Calculated properties

Compound & Symmetry & Case & experiment & Theory & Bulk modulus [GPa] \\
\hline
HfZrAg$_{10}$ intermetallic & I4/mmm & - & - & PBEsol & 116 \\
Ca2Cu7Zn3 & P2/m & - & - & r2SCAN & 93 \\
zirconium niobium nitride Zr$_3$Nb$_4$N$_8$ & P2/m & - & - & r2SCAN & 255 \\
Hf(CN$_2$)$_2$ (hafnium carbodiimide) & Pbcn & - & - & r2SCAN+rVV10 & 48 \\
columbite nickel(II) niobate & - & - & - & r2SCAN & 167 \\
Hf$_4$RhAl intermetallic & I422 & - & - & r2SCAN & 134 \\
LaPSe & Pnma & - & - & r2SCAN+rVV10 & 69 \\
MgAg$_2$Sn intermetallic & P4/mmm & - & - & HSE06 & 70 \\
Sn4PSe3 & I4/mmm & - & - & r2SCAN+rVV10 & 61 \\
Na2ThF6 & P321 & - & - & r2SCAN & 58 \\
BaMgZnAl$_2$ intermetallic & Imm2 & - & - & r2SCAN & 46 \\
KNaSr3Ir8Si8 & I4mm & - & - & r2SCAN+rVV10 & 76 \\
RbNaPb2Sb2 & Cm & - & - & PET-MAD-S 1.6 (machine-learned potential) & 21 \\
HfRh$_4$Al$_3$ intermetallic & R$\bar{3}$m & - & - & r2SCAN & 207 \\
HoPS4 & I41/acd & - & - & r2SCAN & 46 \\
BiPTe$_2$S & P2/m & - & - & rVV10 & 34 \\
Pd$_9$Au$_2$In intermetallic & P4/mmm & - & - & r2SCAN & 172 \\
CoPtSn$_4$ intermetallic & P4/mmm & - & - & r2SCAN & 106 \\
cesium copper molybdenum sulfide CsCuMoS$_4$ & I$\bar{4}$ & - & - & r2SCAN & 18 \\
stibnite antimony(III) sulfide & - & - & bulk modulus 27.2 GPa (300 K, synchrotron powder XRD) & HSE06+D3, Reuss's bound, as under hydrostatic pressure & 34 \\
potassium barium lead fluoride KBaPbF$_5$ & P3m1 & - & - & r2SCAN+U & 37 \\
WRh$_7$ intermetallic & Fm$\bar{3}$m & - & - & r2SCAN & 296 \\
scandium sulfide Sc$_3$S$_2$ & R$\bar{3}$m & no spin & - & r2SCAN & 89 \\
Cu3PSSe3 & Cm & - & - & r2SCAN & 75 \\
strontium calcium telluride Sr$_3$Ca$_5$Te$_8$ & R$\bar{3}$m & - & - & r2SCAN+rVV10 & 40 \\
lanthanum platinum indium germanide La$_7$Pt$_5$In$_6$Ge$_3$ & P$\bar{6}$ & - & - & r2SCAN & 82 \\
silver copper fluoride AgCuF$_3$ & C2/m & - & - & r2SCAN & 57 \\
Sr6HfO8 & Fm-3m & - & - & r2SCAN+rVV10 & 97 \\
Sr2AsBr & #166 & in the Sr2AsCl lattice & - & HSE06 & 37 \\
vanadium gallium carbide V$_4$GaC$_2$ & Cmcm & - & - & r2SCAN & 217 \\
lanthanum ruthenium platinum silicide LaRuPtSi$_2$ & P4/nmm & - & - & SevenNet-l3i5 (machine-learned potential) & 145 \\
YScNi$_2$ intermetallic & P4/mmm & - & - & r2SCAN & 101 \\